Calculated properties

| Compound | Space group | System | experimental value | Functional | Remark | Result |
|---|---|---|---|---|---|---|
| orthorhombic CuSnSbS4 | Imma | - | - | DFT (r2SCAN) | - | colour CIELAB (L*) 66; colour CIELAB (a*) -1; colour CIELAB (b*) -7; colour CIELAB (C*) 7 |
| tetragonal MnNi7As2 | I4/mmm | - | - | DFT (r2SCAN) | metallic, and in good metals electrons carry most of the heat | bulk over shear modulus 2.91; longitudinal sound speed 5.48 km/s; transverse sound speed 2.66 km/s; mean sound speed 2.99 km/s; Debye temperature 384 K; minimum lattice thermal conductivity 1.1 W/(m K) |
| GaTi4N3 | P63/mmc | - | - | DFT (r2SCAN) | - | mean interband ε2 from 800 to 2500 nm 53 |
| KGaSb4 | Pnma | - | - | r2SCAN+rVV10 | - | field gradient Vzz (K) 0.32 ×10²¹ V/m²; field gradient's asymmetry (K) 0.82; quadrupole coupling size (K) 0.474 MHz; highest NQR line (K) 0.262 MHz; field gradient Vzz (Ga) 0.73 ×10²¹ V/m²; field gradient's asymmetry (Ga) 0.19 |
| cubic K2PdH6 | Fm-3m | on the lattice of Rb2PdH6 | - | HSE06+BSE | - | energy of the lowest bright exciton 3.904 eV; refractive index at 589 nm with excitons 1.971 |
| telluronevskite (Bi3TeSe2) | P-3m1 | - | - | r2SCAN+rVV10 | - | bulk modulus 36 GPa |
| MgPtSe2 | Immm | - | - | r2SCAN+rVV10 | - | shear modulus 24.6 GPa; Young's modulus 60.0 GPa; Poisson ratio 0.22; density 6.94 g/cm³; hydrostatic bulk modulus 27.0 GPa; universal anisotropy index 3.1 |
| TaIr4Al5 | P4/mmm | - | - | PET-OMat-S (machine-learned potential) | - | shear modulus (Hill average) 106.6 GPa; Young's modulus (Hill average) 273.0 GPa; elastic constant C11 364.2 GPa; elastic constant C12 119.5 GPa; elastic constant C13 154.1 GPa; elastic constant C33 286.0 GPa |
| WNi4 | I4/mmm | on the lattice of WRh4 | - | DFT (r2SCAN) | - | density of states within about 0.2 eV of the Fermi level 1.167 states/eV per atom; spin polarisation near the Fermi level -46.89 %; largest spin moment on one atom 0.957 μB |
| tetragonal PdZr2 | I4/mcm | - | - | HSE12s | - | lowest optical phonon at the zone centre (negative if imaginary) 109.5 cm⁻¹ |
| hexagonal CsSmS2 | P63/mmc | hole transport | - | hybrid DFT (HSE06) | - | Seebeck coefficient at 600 K (doping 1e+18 per cm³) 714 μV/K; Seebeck coefficient at 600 K (doping 1e+19 per cm³) 516 μV/K; Seebeck coefficient at 600 K (doping 1e+20 per cm³) 319 μV/K; Seebeck coefficient at 600 K (doping 1e+21 per cm³) 141 μV/K |
| Aurivillius-phase SrBi2Ta2O9 | Cmc21 | Sr vacancy, in the growth that favours it most | - | r2SCAN with HSE06 band edges | further charges may be stable | formation energy with Fermi level at valence band top (charge -1) 3.96 eV; formation energy with Fermi level at valence band top (charge -2) 4.88 eV |
| rutile tin(IV) oxide | P42/mnm | - | - | hybrid DFT (HSE06) | - | birefringence at 193 nm on HSE06's bands 0.180; refractive index at 193 nm on HSE06's bands 2.13 |
| triclinic CuSb31O48 | P1 | - | - | hybrid DFT (HSE06) | - | calculated band gap with spin-orbit coupling 1.54 eV; density 5.34 g/cm³; energy above competing phases 38 meV/atom |
| hexagonal Sc2Fe3Ru | P63/mmc | - | - | DFT (r2SCAN) | - | calculated band gap 0.00 eV |
| monoclinic Sr2TaN3 | C2/c | - | - | DFT (r2SCAN) | - | hole mass (at 39° from a) 1.3 m_e; hole mass (at 39° from the normal to the ab plane) 3.9 m_e; hole mass (along b) 6.4 m_e |
| hexagonal Dy3CuGeSe7 | P63 | Dy-site Mg (Mg_Dy) | - | r2SCAN with HSE06 band edges | further charges may be stable; 4f levels left out | transition level above valence band (0/-1) 0.43 eV; transition level below conduction band (0/-1) 1.61 eV |
| Sc6MgHf | P4/mmm | - | - | DFT (r2SCAN) | - | shear modulus 31.6 GPa; Young's modulus 80.1 GPa; Poisson ratio 0.27; density 4.05 g/cm³; hydrostatic bulk modulus 57.2 GPa; universal anisotropy index 1.6 |
| orthorhombic Cs2Ag2HfS4 | C222 | at 300 K | - | r2SCAN+rVV10 | - | median free path (heat carriers) 8.8 nm; median speed (heat carriers) 1.5 km/s; median lifetime (heat carriers) 6.3 ps |
| Ca3Zn2Ga | P4/mmm | -1% biaxial strain in the (100) plane | - | DFT-PBEsol | - | lowest optical phonon at the zone centre (negative if imaginary) 87.07 cm⁻¹ |
| cubic LaMg(100)/tetragonal InGaSb2(001) [zincblende (100)] interface | - | - | - | r2SCAN+rVV10 | - | shortest distance across 2.87 Å; interface dipole -1.51 eV |
| orthorhombic CoRuIr | Cmcm | - | - | DFT (r2SCAN) | - | resistivity times mean free path along worst axis 19.9 ×10⁻¹⁶ Ω m² |
| tetragonal Fe6TlGe | P4/mmm | - | - | DFT (r2SCAN) | - | volume 13.3 Å³/atom |
| sulvanite-type copper tantalum telluride | - | hole transport | - | HSE06 + SOC | - | Seebeck coefficient at 600 K (doping 1e+18 per cm³) 547 μV/K; Seebeck coefficient at 600 K (doping 1e+19 per cm³) 351 μV/K; Seebeck coefficient at 600 K (doping 1e+20 per cm³) 173 μV/K; Seebeck coefficient at 600 K (doping 1e+21 per cm³) 67 μV/K |
| rhombohedral CoNiGeSi3 | R3m | - | - | DFT (LDA) | - | calculated band gap 0.00 eV |
| pyrite-type SiP2 | Pa-3 | - | - | HSE06 + SOC | - | undoped Seebeck coefficient with scattering by density of states (300 K) 4 μV/K; undoped Seebeck coefficient with scattering by density of states (600 K) -17 μV/K; undoped Seebeck coefficient with scattering by density of states (900 K) -30 μV/K |
| rhombohedral ordered Bi2Te1.5S1.5 | R3m | - | - | rev-vdW-DF2 | - | net moment 0.00 μB/atom |
| monoclinic Rb5K4Pt2C4I5 | C2/m | - | - | r2SCAN+rVV10 | - | shear modulus 10 GPa; Young's modulus 26 GPa |
| orthorhombic Y3Cu2 | Cmmm | - | - | DFT (r2SCAN) | - | plasma frequency 2.98 eV; rms Fermi velocity 3.21 ×10⁵ m/s; resistivity times mean free path 19.8 ×10⁻¹⁶ Ω m²; lowest plasma frequency 2.49 eV; highest plasma frequency 3.25 eV; resistivity times mean free path along best axis 17.0 ×10⁻¹⁶ Ω m² |
| monoclinic Tc2SbO6 | C2/c | - | - | DFT (r2SCAN) | - | states at Fermi level with spin-orbit coupling 0.12 per eV per atom |
| monoclinic ordered BeSnSb0.125As1.5P0.375 (11-1) surface | C2 | - | - | DFT (r2SCAN) | may be polar | surface energy 0.88 J/m2 |
| 10H-zinc monosulfide | - | -0.75% biaxial strain in the (11-20) plane | unstrained ZnS (10-layer polytype, P63mc): volume = 19.76 Å³/atom (diffraction) | MACE-MPA-0 (machine-learned potential) | - | volume 20.0 Å³/atom |